Simulation summary

Crystal & Symmetry & Case & Method & Result & experiment \\
\hline
delafossite palladium cobaltate (CoPdO2) & - & - & r2SCAN+U & V(300 K) 10.36 Å3/atom; mass density at 300 K 7.91 g/cm³; bulk modulus K_0 in the static approximation 220 GPa; volumetric elastic modulus at 0 K 213 GPa; volumetric elastic modulus at 300 K 211 GPa; constant-pressure heat capacity at 300 K 70.8 J/(mol K) & bulk modulus 224 GPa (3-layer polytype, powder, high-pressure XRD to 10 GPa) \\
(010)-oriented Tb2Fe2CSi2 surface & C2/m & 5.8 Å thick & PBEsol+DMFT & coefficient of the T-linear term in the electronic heat capacity 26.306 mJ/(mol K²) & - \\
MgBeSe2 & P-4m2 & - & PBEsol & isotropically averaged linear thermal expansion coefficient (TEC) at 300 K 6.995 ×10⁻⁶ K⁻¹; Grüneisen parameter at 300 K 0.751; heat capacity C_p at 300 K 87.32 J/(mol K); entropy S at T = 298.15 K 110.72 J/(mol K) & - \\
La2MgAu4Sn & P-3m1 & - & r²SCAN & ΔE_hull 62 meV per atom; cohesive energy 4.11 eV per atom; DOS(E_F) 0.83 per eV per atom; bare electronic specific heat coefficient γ 15.60 mJ/(mol K²); mass density 10.55 g/cm³; formation energy with SOC -0.804 eV per atom & - \\
Ca3Pd4Sn2P2 & P-3m1 & - & r²SCAN & ΔE_hull 88 meV per atom; cohesive energy 4.12 eV per atom; DOS(E_F) 0.23 per eV per atom; bare electronic specific heat coefficient γ 5.8 mJ/(mol K²); mass density 6.27 g/cm³; formation energy with SOC -0.847 eV per atom & - \\
(100)-oriented Co3Ni surface & Pmmn & 6.0 Å thick & PBEsol+DMFT & coefficient of the T-linear term in the electronic heat capacity 74.52 mJ/(mol K²) & - \\
MoPd2 & I4/mmm & - & PBEsol+DMFT & coefficient of the T-linear term in the electronic heat capacity 6.105 mJ/(mol K²) & - \\
CaNi4Sn2 & I4/mcm & - & r²SCAN & ΔE_hull 0.0 meV per atom; cohesive energy 4.20 eV per atom; DOS(E_F) 0.57 per eV per atom; bare electronic specific heat coefficient γ 9.38 mJ/(mol K²); mass density 7.48 g/cm³; formation energy with SOC -0.316 eV per atom & - \\
Ir2RhAl8 & - & (001) film, about 11 Å thick (on the ordered crystal's own axes) & PBEsol+DMFT & coefficient of the T-linear term in the electronic heat capacity 8.21 mJ/(mol K²) & - \\
Co2AlSi2 & P-3m1 & - & r²SCAN & entropy S at T = 298.15 K 104.85 J/(mol K) & - \\
bulk Cu11Sb3 & - & - & r²SCAN & volume change relative to the constituent elements -11.33 %; formation energy (E_form) 114.8 kJ/mol; E(compound) − E(competing phases) 114.8 kJ/mol; elastic modulus 102.700 GPa; B 119.0 GPa; shear modulus 37.8 GPa & - \\
WTiO4 & I41md & (001) plane strained biaxially by +2.4% & PBEsol+DMFT & coefficient of the T-linear term in the electronic heat capacity 9.642 mJ/(mol K²) & - \\
V3CrIr6 & P21/m & - & r²SCAN & ΔE_hull 36 meV per atom; cohesive energy 6.50 eV per atom; DOS(E_F) 0.65 per eV per atom; bare electronic specific heat coefficient γ 15.2 mJ/(mol K²); mass density 16.45 g/cm³; formation energy with SOC -0.478 eV per atom & - \\
CaSc2MoO6 & P1 & - & r2SCAN+U & C_V at 50 K 18 J/(mol K); C_V at 100 K 67 J/(mol K); C_V at 200 K 151 J/(mol K); C_V at 298 K 193 J/(mol K); C_V at 600 K 233 J/(mol K); C_V at 1000 K 243 J/(mol K) & - \\
WOI2 & Pmmn & - & PET-MAD, harmonic, on a structure that the potential relaxed and DFT didn't & upper edge divided by lower edge of the lowest-frequency gap in the phonon spectrum computed with a machine-learning force field (1 without a gap) 1.08; E_ZP (ML potential) 34.5 meV per atom; S_vib (298 K, MLIP) 153.6 J/(mol K) & - \\
rock-salt scandium monosulfide (ScS) & Fm-3m & - & r²SCAN & C_V at 50 K 8.4 J/(mol K); C_V at 100 K 24.2 J/(mol K); C_V at 200 K 39.8 J/(mol K); C_V at 298 K 44.8 J/(mol K); C_V at 600 K 48.6 J/(mol K); C_V at 1000 K 49.4 J/(mol K) & - \\
Sr2AuN & Cmcm & - & r²SCAN & ΔE_hull 3 meV per atom; cohesive energy 3.70 eV per atom; DOS(E_F) 0.08 per eV per atom; bare electronic specific heat coefficient γ 0.76 mJ/(mol K²); mass density 6.82 g/cm³; formation energy with SOC -0.730 eV per atom & - \\
Y6GaTe5 & C2/m & - & r2SCAN+rVV10 & ΔE_hull 0.0 meV per atom; cohesive energy 4.97 eV per atom; DOS(E_F) 0.43 per eV per atom; bare electronic specific heat coefficient γ 12.0 mJ/(mol K²); mass density 5.99 g/cm³; formation energy with SOC -1.490 eV per atom & - \\
Ca3Cu12MgO16 & Fm-3 & element: Mg & r2SCAN, harmonic, at constant volume & molar heat capacity at constant volume at 298 K (harmonic, r²SCAN) 643 J/(mol K) & - \\
Nb3NiRu2 & Cmmm & - & r²SCAN & ΔE_hull 83 meV per atom; cohesive energy 6.30 eV per atom; DOS(E_F) 0.50 per eV per atom; bare electronic specific heat coefficient γ 7.08 mJ/(mol K²); mass density 9.76 g/cm³ & - \\
PdSnP & P21/c & - & r²SCAN & ΔE_hull 78 meV per atom; cohesive energy 3.92 eV per atom; DOS(E_F) 0.14 per eV per atom; bare electronic specific heat coefficient γ 0.99 mJ/(mol K²); mass density 7.35 g/cm³; formation energy with SOC -0.337 eV per atom & - \\
Ag5In2Sn2 & P-1 & - & r²SCAN & ΔE_hull 104 meV per atom; cohesive energy 2.79 eV per atom; DOS(E_F) 0.29 per eV per atom; bare electronic specific heat coefficient γ 6.03 mJ/(mol K²); mass density 8.90 g/cm³; formation energy with SOC 0.062 eV per atom & - \\
ordered Ta0.5Nb0.5C & Pmmn & - & r²SCAN & wavenumber of the lowest-lying optical phonon at the Brillouin zone centre (negative if imaginary) 99.71 cm⁻¹; isotropically averaged linear thermal expansion coefficient (TEC) at 300 K 5.869 ×10⁻⁶ K⁻¹; Grüneisen parameter at 300 K 2.060; heat capacity C_p at 300 K 37.76 J/(mol K); entropy S at T = 298.15 K 39.30 J/(mol K) & - \\
VSF3 & P21/c & - & r2SCAN+U & entropy of lattice vibrations at 50 K 11.0 J/(mol K); entropy of lattice vibrations at 100 K 36.5 J/(mol K); entropy of lattice vibrations at 200 K 86.0 J/(mol K); entropy of lattice vibrations at 298 K 125.0 J/(mol K); entropy of lattice vibrations at 600 K 203.5 J/(mol K); entropy of lattice vibrations at 1000 K 265.5 J/(mol K) & - \\